{"formula": "KMgFe₄As₄", "sg": "P4/mmm", "case": "double counting: fixed, kelvin: 300", "xc": "PBEsol+DMFT at 300 K with a fixed double counting, paramagnetic", "paramagnet's gap by DMFT [eV]": 0.0, "mass enhancement by DMFT": 2.6, "electronic heat capacity coefficient γ by DMFT, per formula unit [mJ/(mol K²)]": 60.8, "paramagnet's largest lasting local moment along one axis by DMFT [μB]": 0.7, "largest instantaneous local moment along one axis by DMFT [μB]": 2.01}
{"formula": "GaAs", "case": "uniaxial strain ∥ [001]: +1.5%", "xc": "PBE0", "computed smallest direct gap [eV]": 1.839, "observed": "unstrained GaAs (zincblende, F-43m): band gap = 1.43 eV"}
{"formula": "Li₂ZnSe₂", "sg": "P3m1", "xc": "r2SCAN+rVV10", "formation energy [eV per atom]": -1.15}
{"formula": "elpasolite Cs2LiLaCl6", "sg": "Fm-3m", "xc": "r2SCAN+rVV10", "lowest optical vibration at Γ [cm⁻¹]": 29, "highest vibration at Γ, with the longitudinal shift [cm⁻¹]": 295, "mean frequency of the polar vibrations [cm⁻¹]": 86}
{"formula": "K₂PdC₂", "sg": "P3̄m1", "case": "(101̄0) biaxial strain, ε = -1.5%", "xc": "DFT-PBEsol", "remark": "doubtful", "static dielectric constant": 11.9}
{"formula": "LaIn(BO3)2", "sg": "R-3", "xc": "r2SCAN+U", "net magnetic moment [μB per atom]": 0.00}
{"formula": "NaMoO₃F", "sg": "P2₁/m", "xc": "DFT-HSE06", "formation energy [eV per atom]": -2.22}
{"formula": "Na2HgPdF6", "sg": "P21/c", "xc": "DFT-r2SCAN", "computed band gap [eV]": 1.60}
{"formula": "LaIr₂Al₂", "sg": "P4/nmm", "case": "(1 0 1)-oriented surface", "xc": "DFT-r2SCAN", "surface energy [J/m²]": 1.62}
{"formula": "CsCl-type TlBr", "sg": "Pm-3m", "xc": "optB86b-vdW", "hole mass (harmonic mean over directions) [m_e]": 0.363, "observed": "hole mass = 0.7 m_e (cubic, polaron)"}
{"formula": "HgZnP", "sg": "F-43m", "xc": "DFT-r2SCAN", "density [g/cm³]": 7.963, "mean distance to the nearest neighbour [Å]": 2.719, "lattice constant a [Å]": 6.280, "mean distance from the Hg site to its 4 nearest neighbours [Å]": 2.719}
{"formula": "Ba₃Ag₂Ge₂Te", "sg": "R3̄m", "xc": "DFT-r2SCAN", "volume [Å³ per atom]": 31.5}
{"formula": "NiCu₄", "sg": "R3̄m", "case": "uniaxial strain ∥ [0001]: +1.2%", "xc": "DFT-PBEsol", "volume [Å³ per atom]": 11.1}
{"formula": "Zn₂(OH)₄·5H₂O", "sg": "C2", "xc": "r2SCAN+rVV10", "density [g/cm³]": 2.40, "energy above competing phases [meV/atom]": 37, "cohesive energy [eV/atom]": 3.59}
{"formula": "Cu₂MgGeSe₄", "sg": "Pmn2₁", "xc": "DFT-HSE06", "computed band gap [eV]": 1.37}
{"formula": "LaTcSi", "sg": "P4/nmm", "xc": "DFT-r2SCAN", "formation energy [eV per atom]": -0.64}
{"formula": "HoV2B6", "sg": "P6/mmm", "xc": "DFT-PBE", "bulk modulus [GPa]": 237}
{"formula": "PbSnTa₂S₄", "sg": "P3̄m1", "xc": "DFT-PBE", "net magnetic moment [μB per atom]": 0.00}
{"formula": "C54 TiSi₂", "sg": "Fddd", "case": "uniaxial strain ∥ [010]: +0.75%", "xc": "DFT-r2SCAN", "density of states within about 0.2 eV of the Fermi level [states/eV per atom]": 0.340, "Drude plasma energy (mean over directions) [eV]": 5.352, "resistivity times mean free path, ρλ (mean over directions) [10⁻¹⁶ Ω m²]": 12.15, "observed": "unstrained TiSi2 (Fddd): plasma energy = 4.2 eV (optical)"}
{"formula": "MgO", "xc": "PBEsol+D3", "volume [Å³ per atom]": 9.2, "observed": "volume = 9.35 Å³/atom (300 K, diffraction)"}
{"formula": "6H-SiC", "case": "(112̄0) biaxial strain, ε = +0.8%", "xc": "HSE06@PBE", "computed band gap [eV]": 2.87, "observed": "unstrained SiC (6-layer polytype, P63mc): band gap = 3.02 eV (optical)"}
{"formula": "KNbMoO₆", "sg": "R3m", "xc": "r2SCAN, static, by perturbation theory", "powder-averaged static d [pm/V]": 27.71, "largest static d for like polarisations [pm/V]": 37.01}
{"formula": "Hf5Ge3C", "sg": "P63/mcm", "xc": "r2SCAN+rVV10", "net magnetic moment [μB per atom]": 0.00}
{"formula": "Bi₂ZrS₄", "sg": "R3̄m", "xc": "r2SCAN+rVV10", "net magnetic moment [μB per atom]": 0.00}